Computed values

* CsHoTe₃Zn (No. 63): GGA-PBEsol a-axis lattice constant 4.331 Å, b-axis length 16.781 Å, unit-cell edge length c 11.454 Å [experiment: a = 4.376, b = 16.721, c = 11.582 Å (153 K, X-ray diffraction, on the paper's own axes)]
* RaFeIO6 (P312): r²SCAN nearest-neighbour I–O distance 1.89 Å, nearest-neighbour Fe–O distance 2.03 Å, nearest-neighbour Ra–O distance 2.77 Å
* Al₁₁NO₁₅ (No. 1), carbon substitutional on oxygen (C(O)), Wyckoff site 1a, (x, y, z) = (0.78, 0.74, 0.99), atomic chemical potentials minimizing the defect formation energy: r²SCAN with HSE06 band edges charge-state +4 formation energy (E_F at the VB maximum) -2.71 eV, charge-state +3 formation energy (E_F at the VB maximum) -0.34 eV, charge-state +1 formation energy (E_F at the VB maximum) 1.95 eV, charge-state 0 formation energy (E_F at the VB maximum) 4.28 eV, charge-state -1 formation energy (E_F at the VB maximum) 6.83 eV, charge-state -2 formation energy (E_F at the VB maximum) 10.65 eV
* CsNa₂Sb (No. 160): GGA-PBEsol lowest Γ-point phonon frequency excluding acoustic modes (imaginary reported as negative) 38.03 1/cm
* Ba₂Cs₃NpS₆ (No. 12): r²SCAN+rVV10 shifted to the HSE06 gap RI at 589 nm (along b) 2.35
* AuSc₃ (No. 71): r²SCAN ω_p 3.49 eV, v_F,rms 3.84 ×10⁵ m/s, resistivity–mean free path product (ρλ) 16.7 ×10⁻¹⁶ Ω m², lowest free-carrier plasma energy 2.46 eV, ω_p,max 4.32 eV, product of bulk resistivity and mean free path (ρ_0λ) along the optimal axis 12.3 ×10⁻¹⁶ Ω m²
* ordered Hg₀.₆Zn₀.₄Se (No. 160): optPBE-vdW ΔH_f -0.33 eV per atom
* AgAs₂CuNa₄ (No. 12): HSE calculated E_gap 1.32 eV
* C6H8AgIN2 (P-1): r²SCAN+rVV10 (remark: without LO-TO splitting) top zone-centre optical mode 3501 1/cm
* (110)-oriented GeIn₂Se surface (No. 122): r²SCAN surface energy per unit area 0.48 J m⁻²
* AlCu₂Pd₃ (No. 65): r²SCAN ω_p 5.16 eV, v_F,rms 7.09 ×10⁵ m/s, resistivity–mean free path product (ρλ) 14.0 ×10⁻¹⁶ Ω m², lowest free-carrier plasma energy 4.84 eV, ω_p,max 5.54 eV, product of bulk resistivity and mean free path (ρ_0λ) along the optimal axis 11.8 ×10⁻¹⁶ Ω m²
* ZrVC (Cmmm): PET-MAD-S 1.6 (machine-learned potential) bulk modulus 185 GPa
* half-Heusler BiCePt: r²SCAN+rVV10 shifted to the HSE06 gap coefficient of direct absorption for 589 nm light 54 per μm, maximum theoretical PV efficiency for a 0.5-micrometer-thick absorber (direct absorption only) 0.1 %
* Ir₃Sc₂Ti (No. 123), Ir-193 Moessbauer spectrometry: r²SCAN ⟨δ⟩ relative to Ir metal 1.27 mm/s
* In₅Ir₂La₄ (No. 10): r²SCAN density of states at the Fermi level 0.59 per eV per atom
* KH2PO2 (C2/c): r²SCAN vibrational Helmholtz free energy at 50 K 129 meV per atom, vibrational Helmholtz free energy at 100 K 126 meV per atom, vibrational Helmholtz free energy at 200 K 113 meV per atom, vibrational Helmholtz free energy at 298 K 94 meV per atom, vibrational Helmholtz free energy at 600 K 8 meV per atom, vibrational Helmholtz free energy at 1000 K -151 meV per atom